[GGA-PBE] CrB-type ThIr: formation energy from the elements = -1.0 eV per atom
[PBEsol with the coupling to phonons] LaYRh6H2 (Fm-3m): γ = 21.68 mJ/(mol K²)
[r2SCAN meta-GGA] TiRhH (P4/mmm, tetragonal): average volume per atom = 11 Å³ per atom
[r2SCAN meta-GGA] Ba2La2Mn4O11 (Cmmm, orthorhombic): mass density = 6.46 g/cm³, cohesive energy (E_coh) = 5.78 eV per atom
[GGA-PBE] BeB2 (Cmcm, orthorhombic): shear modulus μ = 162 GPa, Young's modulus = 370 GPa; vs measured: BeB2 (P6/mmm): shear modulus 154 GPa (ceramic, contains a small amount of Be2B, sample density 2.25 g/cm3)
[GGA-PBEsol] TiNbCN (P4/mmm): unit-cell edge length a = 3.082 Å, c = 4.308 Å, mass density = 6.767 g/cm³, average distance from each atom to its closest neighbor = 2.154 Å
[HSE06 hybrid DFT] α-LiNH2 (I-4): calculated minimum direct energy gap = 5.08 eV
[GGA-PBE] Al2GaAs3 (Imm2), (010) surface, 18.3 Å film: calculated minimum vertical band gap = 1.360 eV
[r2SCAN+rVV10] Rb5CuP2 (R-3m, rhombohedral): B0 = 21 GPa
[DFT-LDA] NaCl-type SnSb: average volume per atom = 28 Å³ per atom; vs measured: volume 28.79 Å³/atom (diffraction)
[PET-OMAD-S+D3(BJ) (machine-learned potential)] ordered Zn0.5Cd0.5Te (P-4m2, tetragonal): average volume per atom = 30 Å³ per atom
[r2SCAN meta-GGA] AgO (R-3, rhombohedral) (remark: the magnetic order is undecided): net magnetization = 0.0 μB/atom
[r2SCAN+rVV10] In2SeS (R3m): net magnetization = 0.0 μB/atom
[GGA-PBEsol] SrAuSiH (P3m1): electrical resistivity anisotropy ratio (max/min) = 1.54, intrinsic (phonon-limited) resistivity along the easy transport direction at 300 K = 22.71 micro-ohm cm, resistivity of a square wire of width 8 nm at 300 K = 31.7 micro-ohm cm, electron momentum relaxation time at 300 K (Drude model) = 12.3 fs, ħω_p (PBEsol) = 3.67 eV, ρph(77 K) from Ziman's resistivity formula = 4.32 micro-ohm cm
[r2SCAN+rVV10] ZnCoS2 (P3m1, trigonal): mass density = 4.19 g/cm³, E_hull (compound itself excluded from the hull) = 30 meV per atom, cohesive energy (E_coh) = 3.91 eV per atom
[r2SCAN meta-GGA] Fe2BeSi (I4/mmm): mass density = 6.24 g/cm³, cohesive energy (E_coh) = 4.62 eV per atom, total DOS at the Fermi energy = 0.546 per eV per atom
[r2SCAN meta-GGA] KZnP (P63/mmc, hexagonal): r2SCAN Boltzmann-transport lattice thermal conductivity κl along the best-conducting direction at 300 K = 8.27 W/(m K), phonon MFP at 50% of cumulative κL at 300 K from the Boltzmann transport equation with r2SCAN = 20.6 nm, directionally averaged lattice thermal conductivity κl at 300 K for a monoisotopic composition (Peierls–Boltzmann equation, r2SCAN) = 6.69 W/(m K)
[rSCAN] zinc-blende CdSe, uniaxially strained by -2.4% along [001], zero transverse strain: directionally averaged hole effective mass (harmonic mean) = 0.222 m₀, strain energy per atom = 3.333 meV per atom, σ (uniaxial, tension positive) = -1.556 GPa; vs measured: unstrained CdSe (P63mc): hole mass 0.6 m_e
[r2SCAN+D4] ScBr3 (R-3, rhombohedral): net magnetization = 0.0 μB/atom
[r2SCAN meta-GGA] LiAuS (Fddd, orthorhombic): ⁷Li NQR frequency = 0.043 MHz, ⁷Li quadrupolar coupling constant = 0.075 MHz
[r2SCAN meta-GGA] Cs5Cd2Tl10 (C2/m, monoclinic): average volume per atom = 40 Å³ per atom
[GGA-PBEsol] RuAl2 (Fddd) (remark: doubtful: the gap is so narrow that the bands may be crossed or inverted): calculated minimum vertical band gap = 1.228 eV
[PW91] ScSe (P63/mmc, hexagonal): calculated bandgap = 0.0 eV
[HSE06 hybrid DFT] K2SrBe2H8 (R-3m): calculated minimum direct energy gap = 5.76 eV